In experiments on Cs2SnI6 (Fm-3m), the mean speed of sound is 1.158 km/s.
Q: What does r2SCAN+rVV10 give for vacancy-ordered double perovskite cesium tin(IV) iodide?
A: The bulk over shear modulus is 1.90, the longitudinal sound speed is 2.22 km/s, the transverse sound speed is 1.23 km/s, the mean sound speed is 1.37 km/s, the Debye temperature is 116 K and the minimum lattice thermal conductivity is 0.21 W/(m K).

Q: What does r2SCAN+rVV10 give for K2LaCl5 (Pnma, orthorhombic)?
A: The bulk over shear modulus is 1.76, the longitudinal sound speed is 3.68 km/s, the transverse sound speed is 2.09 km/s, the mean sound speed is 2.33 km/s, the Debye temperature is 230 K and the minimum lattice thermal conductivity is 0.48 W/(m K).

Q: What does DFT-r2SCAN give for Y2AuGa2 (C2/m, monoclinic) (remark: metallic, and in good metals electrons carry most of the heat)?
A: The bulk over shear modulus is 1.69, the longitudinal sound speed is 4.46 km/s, the transverse sound speed is 2.56 km/s, the mean sound speed is 2.84 km/s, the Debye temperature is 303 K and the minimum lattice thermal conductivity is 0.68 W/(m K).

Q: What does r2SCAN+U give for BaCoRuO6 (P312, trigonal)?
A: The bulk over shear modulus is 2.53, the longitudinal sound speed is 5.44 km/s, the transverse sound speed is 2.76 km/s, the mean sound speed is 3.10 km/s, the Debye temperature is 384 K and the minimum lattice thermal conductivity is 1.1 W/(m K).

Q: What does DFT-r2SCAN give for AgInF4 (P21/c, monoclinic)?
A: The bulk over shear modulus is 2.77, the longitudinal sound speed is 3.65 km/s, the transverse sound speed is 1.80 km/s, the mean sound speed is 2.02 km/s, the Debye temperature is 246 K and the minimum lattice thermal conductivity is 0.67 W/(m K).

Task: estimate the DFT-r2SCAN result for Zr2ZnC (Cmcm, orthorhombic) (remark: metallic, and in good metals electrons carry most of the heat).
Answer: bulk over shear modulus 2.07, longitudinal sound speed 5.78 km/s, transverse sound speed 3.13 km/s, mean sound speed 3.49 km/s, Debye temperature 410 K and minimum lattice thermal conductivity 1.0 W/(m K)

Task: estimate the DFT-r2SCAN result for Sc2Zn3Ge3 (Pmmm, orthorhombic) (remark: metallic, and in good metals electrons carry most of the heat).
Answer: bulk over shear modulus 2.25, longitudinal sound speed 4.72 km/s, transverse sound speed 2.50 km/s, mean sound speed 2.79 km/s, Debye temperature 325 K and minimum lattice thermal conductivity 0.83 W/(m K)

Task: estimate the DFT-r2SCAN result for SrCuIn2 (Cmcm, orthorhombic) (remark: metallic, and in good metals electrons carry most of the heat).
Answer: bulk over shear modulus 1.74, longitudinal sound speed 3.56 km/s, transverse sound speed 2.03 km/s, mean sound speed 2.26 km/s, Debye temperature 231 K and minimum lattice thermal conductivity 0.50 W/(m K)

Task: estimate the DFT-r2SCAN result for Hf3Al3C (Fd-3m, cubic) (remark: metallic, and in good metals electrons carry most of the heat).
Answer: bulk over shear modulus 1.59, longitudinal sound speed 5.39 km/s, transverse sound speed 3.15 km/s, mean sound speed 3.49 km/s, Debye temperature 409 K and minimum lattice thermal conductivity 1.0 W/(m K)

Task: estimate the DFT-r2SCAN result for FePtCu2 (I-4m2) (remark: metallic, and in good metals electrons carry most of the heat).
Answer: bulk over shear modulus 3.02, longitudinal sound speed 4.72 km/s, transverse sound speed 2.26 km/s, mean sound speed 2.54 km/s, Debye temperature 324 K and minimum lattice thermal conductivity 0.94 W/(m K)

Q: What does r2SCAN+U give for Ba3MnGe2O8 (P-3m1, trigonal)?
A: The bulk over shear modulus is 1.99, the longitudinal sound speed is 5.18 km/s, the transverse sound speed is 2.84 km/s, the mean sound speed is 3.17 km/s, the Debye temperature is 380 K and the minimum lattice thermal conductivity is 0.98 W/(m K).

Q: What does DFT-r2SCAN give for Sr3Ni4Ir2 (C2/m, monoclinic) (remark: metallic, and in good metals electrons carry most of the heat)?
A: The bulk over shear modulus is 2.26, the longitudinal sound speed is 3.86 km/s, the transverse sound speed is 2.04 km/s, the mean sound speed is 2.28 km/s, the Debye temperature is 250 K and the minimum lattice thermal conductivity is 0.60 W/(m K).

Task: estimate the r2SCAN+U result for cubic Cr3B7O13I boracite.
Answer: bulk over shear modulus 1.53, longitudinal sound speed 8.66 km/s, transverse sound speed 5.12 km/s, mean sound speed 5.67 km/s, Debye temperature 798 K and minimum lattice thermal conductivity 2.4 W/(m K)

Task: estimate the DFT-r2SCAN result for Ti3VS6 (R-3) (remark: metallic, and in good metals electrons carry most of the heat).
Answer: bulk over shear modulus 1.23, longitudinal sound speed 6.32 km/s, transverse sound speed 3.95 km/s, mean sound speed 4.35 km/s, Debye temperature 496 K and minimum lattice thermal conductivity 1.2 W/(m K)

Task: estimate the DFT-r2SCAN result for Ca2Au6Ga (P-3m1, trigonal) (remark: metallic, and in good metals electrons carry most of the heat).
Answer: bulk over shear modulus 8.19, longitudinal sound speed 3.00 km/s, transverse sound speed 0.97 km/s, mean sound speed 1.11 km/s, Debye temperature 121 K and minimum lattice thermal conductivity 0.37 W/(m K)

Task: estimate the r2SCAN+rVV10 result for C14H7NaO8 (P-1).
Answer: bulk over shear modulus 2.16, longitudinal sound speed 4.40 km/s, transverse sound speed 2.35 km/s, mean sound speed 2.63 km/s, Debye temperature 370 K and minimum lattice thermal conductivity 1.1 W/(m K)

Task: estimate the DFT-r2SCAN result for CsBeH3 (C2/m, monoclinic).
Answer: bulk over shear modulus 2.07, longitudinal sound speed 2.77 km/s, transverse sound speed 1.50 km/s, mean sound speed 1.68 km/s, Debye temperature 195 K and minimum lattice thermal conductivity 0.49 W/(m K)

Q: What does DFT-r2SCAN give for Ag2Cu2O3 (I41/amd)?
A: The bulk over shear modulus is 6.79, the longitudinal sound speed is 4.63 km/s, the transverse sound speed is 1.62 km/s, the mean sound speed is 1.85 km/s, the Debye temperature is 233 K and the minimum lattice thermal conductivity is 0.79 W/(m K).

Q: What does DFT-r2SCAN give for Mg5Pd3 (P-62m, hexagonal) (remark: metallic, and in good metals electrons carry most of the heat)?
A: The bulk over shear modulus is 2.72, the longitudinal sound speed is 4.82 km/s, the transverse sound speed is 2.39 km/s, the mean sound speed is 2.69 km/s, the Debye temperature is 310 K and the minimum lattice thermal conductivity is 0.80 W/(m K).

Task: estimate the r2SCAN+rVV10 result for Pd2TiTe3 (P21/m, monoclinic) (remark: metallic, and in good metals electrons carry most of the heat).
Answer: bulk over shear modulus 2.33, longitudinal sound speed 2.75 km/s, transverse sound speed 1.44 km/s, mean sound speed 1.61 km/s, Debye temperature 165 K and minimum lattice thermal conductivity 0.37 W/(m K)

Task: estimate the DFT-r2SCAN result for VMnB3 (Cmcm, orthorhombic) (remark: metallic, and in good metals electrons carry most of the heat).
Answer: bulk over shear modulus 1.14, longitudinal sound speed 10.0 km/s, transverse sound speed 6.36 km/s, mean sound speed 6.99 km/s, Debye temperature 1040 K and minimum lattice thermal conductivity 3.2 W/(m K)

Q: What does DFT-r2SCAN give for CrAsS (Pca21, orthorhombic)?
A: The bulk over shear modulus is 1.48, the longitudinal sound speed is 6.14 km/s, the transverse sound speed is 3.66 km/s, the mean sound speed is 4.05 km/s, the Debye temperature is 464 K and the minimum lattice thermal conductivity is 1.1 W/(m K).

Task: estimate the DFT-r2SCAN result for Co3Ga2Ge2 (Immm) (remark: metallic, and in good metals electrons carry most of the heat).
Answer: bulk over shear modulus 2.02, longitudinal sound speed 5.48 km/s, transverse sound speed 2.99 km/s, mean sound speed 3.34 km/s, Debye temperature 423 K and minimum lattice thermal conductivity 1.2 W/(m K)

Q: What does DFT-r2SCAN give for BaIn2Si2 (Cmcm, orthorhombic) (remark: metallic, and in good metals electrons carry most of the heat)?
A: The bulk over shear modulus is 1.90, the longitudinal sound speed is 4.07 km/s, the transverse sound speed is 2.27 km/s, the mean sound speed is 2.52 km/s, the Debye temperature is 249 K and the minimum lattice thermal conductivity is 0.53 W/(m K).

Task: estimate the r2SCAN+rVV10 result for ZnInAsTe (R3m, rhombohedral).
Answer: bulk over shear modulus 2.14, longitudinal sound speed 4.00 km/s, transverse sound speed 2.15 km/s, mean sound speed 2.40 km/s, Debye temperature 235 K and minimum lattice thermal conductivity 0.50 W/(m K)

Q: What does r2SCAN+rVV10 give for GeSi2Se6 (C2/c, monoclinic)?
A: The bulk over shear modulus is 1.54, the longitudinal sound speed is 3.44 km/s, the transverse sound speed is 2.03 km/s, the mean sound speed is 2.25 km/s, the Debye temperature is 226 K and the minimum lattice thermal conductivity is 0.48 W/(m K).

Q: What does DFT-r2SCAN give for YSc2Pt2In3 (Amm2, orthorhombic) (remark: metallic, and in good metals electrons carry most of the heat)?
A: The bulk over shear modulus is 2.30, the longitudinal sound speed is 4.14 km/s, the transverse sound speed is 2.17 km/s, the mean sound speed is 2.43 km/s, the Debye temperature is 261 K and the minimum lattice thermal conductivity is 0.61 W/(m K).

Q: What does DFT-r2SCAN give for Y3P2S (Immm, orthorhombic) (remark: metallic, and in good metals electrons carry most of the heat)?
A: The bulk over shear modulus is 1.42, the longitudinal sound speed is 6.35 km/s, the transverse sound speed is 3.83 km/s, the mean sound speed is 4.23 km/s, the Debye temperature is 448 K and the minimum lattice thermal conductivity is 0.98 W/(m K).

Task: estimate the DFT-r2SCAN result for PrSi2 (praseodymium disilicide) (I41/amd, tetragonal) (remark: metallic, and in good metals electrons carry most of the heat).
Answer: bulk over shear modulus 2.48, longitudinal sound speed 5.01 km/s, transverse sound speed 2.57 km/s, mean sound speed 2.88 km/s, Debye temperature 310 K and minimum lattice thermal conductivity 0.74 W/(m K)

Task: estimate the DFT-r2SCAN result for MgPd5S (P4/mmm) (remark: metallic, and in good metals electrons carry most of the heat).
Answer: bulk over shear modulus 3.01, longitudinal sound speed 4.84 km/s, transverse sound speed 2.32 km/s, mean sound speed 2.61 km/s, Debye temperature 314 K and minimum lattice thermal conductivity 0.86 W/(m K)

Q: What does r2SCAN+rVV10 give for BaSrAuN (Cmcm, orthorhombic)?
A: The bulk over shear modulus is 2.28, the longitudinal sound speed is 3.27 km/s, the transverse sound speed is 1.72 km/s, the mean sound speed is 1.92 km/s, the Debye temperature is 196 K and the minimum lattice thermal conductivity is 0.44 W/(m K).

In experiments on Sc (P63/mmc), the longitudinal speed of sound is 5.57 km/s (polycrystal, transducer transit time), the transverse speed of sound is 3.07 km/s and the Debye temperature is 355 K (from elastic constants, from measured room-temperature elastic constants).
Q: What does DFT-r2SCAN give for Sc (scandium) (R-3m, rhombohedral) (remark: metallic, and in good metals electrons carry most of the heat)?
A: The bulk over shear modulus is 1.59, the longitudinal sound speed is 5.87 km/s, the transverse sound speed is 3.43 km/s, the mean sound speed is 3.81 km/s, the Debye temperature is 388 K and the minimum lattice thermal conductivity is 0.83 W/(m K).